HSE gives CuIn2PSe2 in I-4m2 a theoretical VBM–CBM gap of 0.85 eV.

DD-PBE0 gives GaAlPAs in P3m1 a theoretical VBM–CBM gap of 1.69 eV.

r²SCAN gives Rb3OsO5 in Cmcm a theoretical VBM–CBM gap of 0.20 eV.

HSE gives Rb2UBr5F in Cm a theoretical VBM–CBM gap of 3.23 eV.

HSE gives SrPb2CrCl8 in P2/m a theoretical VBM–CBM gap of 3.06 eV.

LDA gives Pd3PtSn4 in Pm a theoretical VBM–CBM gap of 0.00 eV.

GW (G0W0 from PBEsol) predicts that HfSnPt2S8 in P2/m has a theoretical VBM–CBM gap of 1.67 eV.

HSE predicts that BaPb3S4 in Cmmm (under uniaxial strain of +0.8% in the [010] direction) has a theoretical VBM–CBM gap of 1.40 eV.

HSE predicts that Sr2IrPt3In4 in P-4m2 (under an applied pressure of 6 GPa) has a theoretical VBM–CBM gap of 0.00 eV.

SOGGA gives Mn2Co3Zn in P-3m1 a theoretical VBM–CBM gap of 0.00 eV.

PBEsol0 predicts that KGeO6I in P312 (+2.4% uniaxial strain along [1-100]) has a theoretical VBM–CBM gap of 5.54 eV.

HSE gives In12Bi3Sb in P4/mmm a theoretical VBM–CBM gap of 0.00 eV.

r²SCAN gives spinel ZnCr2S4 in Fd-3m a theoretical VBM–CBM gap of 0.96 eV.

When HoNiSb (F-43m) is measured, the band gap is 0.15 eV (thermal activation gap). HSE gives half-Heusler HoNiSb (remark: 4f levels left out) a theoretical VBM–CBM gap of 0.44 eV.

MS-PBEl gives CdHg3S2Te2 in R3m (under uniaxial strain of +1% in the [1-100] direction) a theoretical VBM–CBM gap of 0.00 eV.

HSE gives Ca(BF4)F in C2/c a theoretical VBM–CBM gap of 9.01 eV.

HSE predicts that CsCa2Br5 in Immm has a theoretical VBM–CBM gap of 5.21 eV.

HSE gives NaYO2 in P6_3/mmc a theoretical VBM–CBM gap of 5.50 eV.

As measured, NbAl3 (phase not stated) has a band gap of 0 eV (metallic, no gap). r²SCAN gives D022 NbAl3 a theoretical VBM–CBM gap of 0.00 eV.

HSE predicts that Sr3Ca4Sn4 in Immm has a theoretical VBM–CBM gap of 0.31 eV.

HSE gives Cs4Y3NpS8 in R-3m a theoretical VBM–CBM gap of 1.82 eV.

HSE predicts that a (110)-oriented surface of Nb6CP2 in C2/m (6.3 Å thin film) has a theoretical VBM–CBM gap of 0.00 eV.

r²SCAN predicts that Lu3Ru2Pd in P4/mmm has a theoretical VBM–CBM gap of 0.00 eV.

LDA predicts that beta-O (remark: doubtful: the cells may be in different spin or electronic states, so their differences needn't come from the stated change) has a theoretical VBM–CBM gap of 1.02 eV.

optB88-vdW gives C18H14O2Se2 in P-1 (under an applied pressure of 4 GPa) a theoretical VBM–CBM gap of 0.40 eV.

HSE12s predicts that HfZrW2C4 in C2/m has a theoretical VBM–CBM gap of 0.00 eV.

r²SCAN gives Cs2LaNp3O12 in R-3m a theoretical VBM–CBM gap of 0.00 eV.

HSE gives PaBrCl4 in Pnnm a theoretical VBM–CBM gap of 3.90 eV.

r²SCAN predicts that Nb2InB in P6_3/mmc has a theoretical VBM–CBM gap of 0.00 eV.

HSE gives LiTi2O4 in C2/m a theoretical VBM–CBM gap of 1.46 eV.

r2SCAN+rVV10 predicts that PdP2F12 in P-1 (on the lattice of PdAs2F12) has a theoretical VBM–CBM gap of 0.95 eV.

Experimentally, Tl2S (R3) has a band gap of 1.12 eV (anti-CdI2-type superstructure, optical absorption). optB88-vdW gives Tl2S in R3 a theoretical VBM–CBM gap of 0.90 eV.